DFT results

[r2SCAN and r2SCAN+rVV10] Se2S in P2_1: refractive index for polarisation parallel to the b-axis = 2.256, index of refraction (polarization at polar angle 85° from z, azimuth 180° from x) = 2.617, index of refraction (polarization at polar angle 5° from z, azimuth 0° from x) = 3.295
[r²SCAN] ordered PbZr0.5Ti0.5O3 in P4mm: refractive index n_⊥ for polarisation normal to c = 2.426, refractive index for light polarized along the c axis = 2.358 [experimental value: PbZr0.5Ti0.5O3 (alloy, P4mm): refractive index = 2.54 (film, ellipsometry at 633 nm)]